{"formula": "MgAt2", "sg": "P-3m1", "xc": "rev-vdW-DF2", "volume [Å³/atom]": 37.4}
{"formula": "AlLiK2P2", "sg": "Ibam", "xc": "WC", "volume [Å³/atom]": 22.7}
{"formula": "ZnPd4Y2Si3", "sg": "P-4m2", "xc": "r2SCAN", "volume [Å³/atom]": 17.3}
{"formula": "Ba2Pt", "sg": "R-3m", "xc": "vdW-DF3-opt1", "volume [Å³/atom]": 42.4}
{"formula": "PtBa2Se", "sg": "R-3m", "xc": "r2SCAN", "volume [Å³/atom]": 34.7}
{"formula": "C12H15IO6", "sg": "P21", "xc": "r2SCAN+rVV10", "volume [Å³/atom]": 8.9}
{"formula": "TaAmNaKO5", "sg": "P4/nmm", "xc": "r2SCAN", "volume [Å³/atom]": 14.9}
{"formula": "ordered K0.5Li0.5TaO3", "sg": "Fm-3m", "xc": "r2SCAN+D3(BJ)", "volume [Å³/atom]": 12.4}
{"formula": "Hf3C2N", "sg": "Immm", "xc": "r2SCAN", "volume [Å³/atom]": 12.2}
{"formula": "Ni2PtSn4", "sg": "R-3m", "xc": "r2SCAN", "volume [Å³/atom]": 19.1}
{"formula": "Cr2W", "sg": "P6_3/mmc", "xc": "PET-OMat-S (machine-learned potential)", "volume [Å³/atom]": 13.1}
{"formula": "Fe2Ga3Si", "sg": "Fd-3m", "xc": "r2SCAN", "volume [Å³/atom]": 13.1}
{"formula": "ZnPSe2S", "sg": "P-1", "xc": "rVV10", "volume [Å³/atom]": 22.6}
{"formula": "Zn2Ba2AsSbF2", "sg": "P4mm", "case": "ε_[100] = -0.5%, uniaxial", "xc": "LDA", "volume [Å³/atom]": 21.1}
{"formula": "potassium hexafluoroosmate(V) (KOsF6)", "sg": "R-3m", "xc": "vdW-DF-C09", "volume [Å³/atom]": 14.6, "experiment": "KOsF6 (R-3): volume = 15.14 Å³/atom (diffraction)"}
{"formula": "C10H16Br2N2Ni", "sg": "P-1", "xc": "r2SCAN+rVV10", "volume [Å³/atom]": 10.1}